Task: estimate the r²SCAN+rVV10 result for C14H11Cl2N in P21, no. 4.
Answer: C–H nearest-neighbor distance 1.08 Å, C–N nearest-neighbor distance 1.28 Å, NN C–C separation 1.38 Å and C–Cl nearest-neighbor distance 1.73 Å

Task: estimate the DFT (r2SCAN) result for Al4As2O9 in Pbam (at 600 K).
Answer: lattice thermal conductivity 7.8 W m⁻¹ K⁻¹, lattice contribution to thermal conductivity in the isotopically pure limit 7.8 W m⁻¹ K⁻¹, κ_lat (grain size 100 nm) 5.4 W m⁻¹ K⁻¹, phonon thermal diffusivity Dph 2.4 mm²/s, constant-volume heat capacity 3.28 MJ/(m³ K) and heat-capacity-weighted anharmonic phonon linewidth as a percentage of frequency 2.0

Task: estimate the MACE-MPA-0 (machine-learned potential) result for Si5GeSn4 in R3m, no. 160.
Answer: lowest ω_opt(Γ) (< 0 if imaginary) 37.15 1/cm

Task: estimate the r²SCAN with HSE06 band edges result for Br on Se's site in Sc2Se2S in C2/m (in the growth that favours it most).
Answer: formation energy at the VBM for charge state +1 -0.90 eV and formation energy at the VBM for charge state 0 0.62 eV

Task: estimate the HSE06 + spin-orbit coupling result for negative charge carriers (e⁻) in CaSrSi in Pnma, no. 62.
Answer: S (900 K, doping 1e+18 cm⁻³) -465 μV K⁻¹, S (900 K, doping 1e+19 cm⁻³) -341 μV K⁻¹, S (900 K, doping 1e+20 cm⁻³) -181 μV K⁻¹ and S (900 K, doping 1e+21 cm⁻³) -101 μV K⁻¹

Q: What does DFT (r2SCAN) give for In2AgCuPd2Zr2 in P-4m2, no. 115?
A: The ε2^inter(0.5 eV) is 20, the ε2^inter(0.75 eV) is 27, the ε2^inter(1 eV) is 31, the ε2^inter(1.25 eV) is 27, the ε2^inter(1.5 eV) is 23 and the ε2^inter(2 eV) is 13.

Q: What does GW (G0W0 from r²SCAN) give for SnCa2SrTe4 in P2/m, no. 10?
A: The computed Eg is 2.65 eV.

Task: estimate the r²SCAN+rVV10 result for PdRhBa6 in C2/m, no. 12 (remark: metallic, and in good metals electrons carry most of the heat).
Answer: K/G 1.57, speed of longitudinal sound waves 2.30 km/s, S-wave velocity VS 1.35 km/s, mean acoustic wave velocity 1.50 km/s, Debye temp. 123 K and minimum lattice thermal conductivity κ_min 0.21 W m⁻¹ K⁻¹

Task: estimate the r²SCAN+rVV10 result for PuKI6 in R-3, no. 148.
Answer: electron effective mass m* 5.70 mₑ

Q: What does vdW-DF3-opt2 give for Ir3Si in I4/mcm, no. 140?
A: The electronic DOS in a window of about ±0.4 eV centered on the Fermi energy is 0.610 states/eV per atom.

Q: What does DFT (r2SCAN) give for Ni3Sn-type InTi3?
A: The axial strain εa (%) at a volume strain of 1% is 0.35 and the axial strain εc (%) at a volume strain of 1% is 0.30.

Q: What does hybrid DFT (HSE06) give for Cu2Bi2O2TeSe in P4mm, no. 99?
A: The computed Eg is 0.53 eV.

Q: What does r²SCAN+rVV10 with HSE06 band edges give for P-3m1 BaMg2Sb2(0001) on P63/mmc MoTe2(0001)?
A: The ΔEv (BaMg2Sb2 relative to MoTe2) is 1.03 eV and the ΔEc (BaMg2Sb2 relative to MoTe2) is 0.988 eV.

Task: estimate the DFT (r2SCAN) result for As3AuO6 in C2/m, no. 12 (at 2 GPa).
Answer: ρ 6.337 g cm⁻³, mean NN distance 1.850 Å and average distance from the As site to the atoms in its nearest-neighbour shell 2.074 Å

Task: estimate the DD-RSH-CAM result for Te vacancy in Zn4TeSe3 in P-43m (remark: further charges may be stable).
Answer: trap level Et − Ev (2+/0) 1.26 eV, trap depth Ec − Et (2+/0) 1.35 eV, trap level Et − Ev (0/−) 2.39 eV, trap depth Ec − Et (0/−) 0.21 eV, trap level Et − Ev (−/2−) 2.46 eV and trap depth Ec − Et (−/2−) 0.15 eV

Q: What does r²SCAN+rVV10 give for a chemically disordered alloy of W(Te0.6335Se0.3665)2 in P63/mmc, no. 194?
A: The E_mix is 17.4 meV per atom, the symmetric Margules parameter W is 0.112 eV per shared site, the ρ is 9.29 g cm⁻³ and the excess volume relative to Vegard's law is 1.1 %.

Q: What does DFT (r2SCAN) give for the (010) face of Hf2S3 in C2/m, no. 12 (10.6 Å film)?
A: The computed Eg is 0.00 eV.

Q: What does DFT (r2SCAN) give for ScRbF4 in Cmcm, no. 63?
A: The ΔHf is -3.89 eV per atom.

Task: estimate the r²SCAN+rVV10 result for In2BaSe2S2 in Cccm, no. 66 (at 600 K).
Answer: third-order force as a percentage of the second-order force for classical thermal displacements 28, 100 × τ_4ph⁻¹/τ_total⁻¹ for heat-carrying modes 16 and 100 × κC/(κP + κC) 9

Q: What does DFT (r2SCAN) give for MgO in Fm-3m, no. 225?
A: The bulk modulus B is 167 GPa.
Experimentally, it has a bulk modulus of 160 GPa (NaCl-type cubic, powder, 300 K, synchrotron XRD in diamond-anvil cell).

Q: What does DFT (r2SCAN) give for AgPd4Y in F-43m, no. 216?
A: The lowest ω_opt(Γ) (< 0 if imaginary) is 55.80 1/cm, the EPC constant λ is 0.470 and the electron mean free path at room temperature is 4.507 nm.

Task: estimate the hybrid DFT (HSE06) result for PdBaSb in P63/mmc, no. 194.
Answer: ΔHf -1.09 eV per atom

Q: What does DFT (r2SCAN) give for AuAgF in P3m1, no. 156?
A: The mean net atomic charge of Ag from Bader analysis is 0.54 e, the mean net atomic charge of Au from Bader analysis is 0.17 e and the mean net atomic charge of F from Bader analysis is -0.71 e.

Task: estimate the DFT (r2SCAN) result for SnCu3 in P63/mmc, no. 194.
Answer: lowest ω_opt(Γ) (< 0 if imaginary) 85.55 1/cm

Task: estimate the r²SCAN shifted to the HSE06 gap result for CdCaO2 in P4/mmm, no. 123.
Answer: long-wavelength index of refraction 2.05, high-frequency dielectric constant ε∞ 4.21, n at 589 nm 2.13, birefringence in the long-wavelength limit 0.006, birefringence Δn at 589 nm 0.009 and E_onset (direct absorption, α = 1/μm) 2.84 eV

Task: estimate the DFT (r2SCAN) result for Ga4Ni4Y3 in I-43m, no. 217.
Answer: number of electrons in occupied 4d states per Y atom 2.1, mean energy of the filled yttrium 4d states measured from the Fermi level -2.38 eV, number of electrons in occupied 3d states per Ni atom 8.8, mean energy of the filled nickel 3d states measured from the Fermi level -2.12 eV, number of electrons in occupied 4s states per Ga atom 1.2 and mean energy of the filled gallium 4s states measured from the Fermi level -6.78 eV

Q: What does r²SCAN+rVV10 give for In3Se in R-3m, no. 166?
A: The ρ is 6.73 g cm⁻³, the energy relative to competing phases is 50 meV per atom, the cohesion energy is 2.94 eV per atom and the density of states at the Fermi level is 0.35 per eV per atom.

Task: estimate the DFT (r2SCAN) result for Ca6GeO8 in Fm-3m, no. 225.
Answer: ΔHf -2.98 eV per atom

Task: estimate the r²SCAN+rVV10 result for ErMg(110)/Cu2GeS3(010) (remark: this method failed a lab check: work of separation).
Answer: work of separation 2.70 J m-2

Task: estimate the HSE12s+SOC result for Pb2LiNaS3 in Cm, no. 8.
Answer: computed direct gap Eg,dir 1.701 eV and orientationally averaged effective hole mass (harmonic average) 1.436 mₑ

Task: estimate the r²SCAN shifted to the HSE06 gap result for KTP-type KSnO5As.
Answer: E_onset (direct absorption, α = 1/μm) 4.94 eV, computed absorption edge offset above Eg 0.67 eV, E_onset (direct absorption, α = 10/μm) 5.85 eV, direct contribution to the absorption coefficient at 589 nm 0.00 per μm and photovoltaic efficiency limit of a 0.5 μm film from direct optical transitions 0.0 %

Task: estimate the hybrid DFT (HSE06) result for a F dopant on an O site in ilmenite-type TiMgO3 (remark: further charges may be stable).
Answer: trap level Et − Ev (+/0) 4.21 eV and trap depth Ec − Et (+/0) 1.10 eV